- monoclinic ThSF2 (P21/m): r2SCAN density ρ 6.95 g cm⁻³, E_hull (compound itself excluded from the hull) 71 meV/atom, cohesive energy 6.26 eV/atom
- hexagonal NaBaPdH3 (P63/mmc): r2SCAN net spin moment 0.0 Bohr magnetons per atom
- delta′-NbN, +1% biaxial strain in the (0001) plane: PBEsol wavenumber of the lowest-lying optical phonon at the Brillouin zone centre (negative if imaginary) 168.9 cm^-1, phonon resistivity ρ_ph perpendicular to c at T = 300 K 16.23 μΩ-cm, phonon contribution to the c-axis resistivity at 300 K 13.06 μΩ-cm, electron-phonon mass enhancement parameter λ 0.200, electron mean free path (EMFP) at 300 K 14.50 nm; vs expt.: unstrained NbN (Fm-3m): electron–phonon coupling constant 0.906 (by McMillan's formula); unstrained NbN (phase not stated): resistivity 58 μΩ cm, resistivity 78 μΩ cm
- orthorhombic Pt2SnSi (Pmmn): r2SCAN density ρ 12.41 g cm⁻³, E_hull (compound itself excluded from the hull) 32 meV/atom, cohesive energy 5.44 eV/atom, density of states at the Fermi level 0.31 per eV per atom
- cubic Cs2SeBr6 (Fm-3m): PBEsol static k value 8
- orthorhombic MoRh5IrB3 (Cmc21): r2SCAN formation energy per atom -0.3 eV/atom
- rock-salt HgS: LAK (remark: doubtful: it includes the strain energy of another functional's geometry) formation energy per atom 0.2 eV/atom; vs expt.: HgS (α (cinnabar), P3121): formation enthalpy -58.2 kJ/mol (298 K)
- AlB2-type TaB2 (P6/mmm): PET-OMAD-S (machine-learned potential) elastic stiffness c44 222.1 GPa, largest normal-mode wavenumber at the simulation cell's Brillouin-zone center 787.3 cm^-1, Poisson's ratio (Voigt–Reuss–Hill average) 0.223, polycrystalline longitudinal sound velocity 6.413 km/s, polycrystalline shear wave velocity 3.828 km/s, Debye temperature from elastic constants 605.6 K; vs expt.: Debye temperature 452 K (calorimetric, low-temperature heat capacity)